Experimentally, Ta4AlC3 (P63/mmc) has a shear modulus of 132 GPa and a Young's modulus of 324 GPa. Within OFR2, hexagonal Ta4AlC3 [P63/mmc] is found to have a shear modulus of 154 GPa and an elastic modulus of 383 GPa.
hexagonal Hf3Ni2Zn3 [P-62m] was studied in r2SCAN meta-GGA, where its shear modulus equals 43.2 GPa, its elastic modulus equals 117 GPa, its Poisson ratio equals 0.35, its mass per unit volume equals 10.9 g/cm³, its bulk modulus equals 134 GPa and its AU equals 1.5.
orthorhombic Cu2RhF6 [Pnnm] was studied in r2SCAN meta-GGA, where its shear modulus equals 18.1 GPa, its elastic modulus equals 48.3 GPa, its Poisson ratio equals 0.33, its mass per unit volume equals 4.95 g/cm³, its bulk modulus equals 36.7 GPa and its AU equals 1.8.
Within r2SCAN+rVV10, triclinic C9H6N6 [P-1] is found to have a shear modulus of 6.7 GPa, an elastic modulus of 17.2 GPa, a Poisson ratio of 0.28, a mass per unit volume of 1.63 g/cm³, a bulk modulus of 12.6 GPa and an AU of 6.1.
hexagonal Ti2GaN [P63/mmc] was studied in r2SCAN meta-GGA, where its shear modulus equals 121 GPa and its elastic modulus equals 294 GPa.
Cd3Ni2Mn3O8 [C222] was studied in r2SCAN+U, where its shear modulus equals 64 GPa and its elastic modulus equals 169 GPa.
trigonal Cd2Ru(CN)6 (cadmium hexacyanoruthenate(II)) [P-31m] was studied in r2SCAN meta-GGA, where its shear modulus equals 21.2 GPa, its elastic modulus equals 57.4 GPa, its Poisson ratio equals 0.35, its mass per unit volume equals 3.46 g/cm³, its bulk modulus equals 64.1 GPa and its AU equals 1.2.
Within r2SCAN meta-GGA, tetragonal Ba3Zr2O6 [I4/mmm] is found to have a shear modulus of 60.8 GPa, an elastic modulus of 152 GPa, a Poisson ratio of 0.25, a mass per unit volume of 5.96 g/cm³, a bulk modulus of 94.0 GPa and an AU of 0.50.
Within r2SCAN meta-GGA, tetragonal CaRh4Zn8 [I4/mmm] is found to have a shear modulus of 52.5 GPa, an elastic modulus of 137 GPa, a Poisson ratio of 0.31, a mass per unit volume of 8.06 g/cm³, a bulk modulus of 119 GPa and an AU of 1.1.
Within r2SCAN meta-GGA, Er3Fe5O12 garnet is found to have a shear modulus of 77 GPa and an elastic modulus of 201 GPa.
Within r2SCAN+U, Mn7(HPO4)4(PO4)2 [P-1] is found to have a shear modulus of 40.7 GPa, an elastic modulus of 107 GPa, a Poisson ratio of 0.32, a mass per unit volume of 3.51 g/cm³, a bulk modulus of 95.0 GPa and an AU of 0.32.
Within r2SCAN meta-GGA, CsSb2F7 [C2/c] is found to have a shear modulus of 9.6 GPa, an elastic modulus of 24.5 GPa, a Poisson ratio of 0.27, a mass per unit volume of 4.62 g/cm³, a bulk modulus of 17.0 GPa and an AU of 0.38.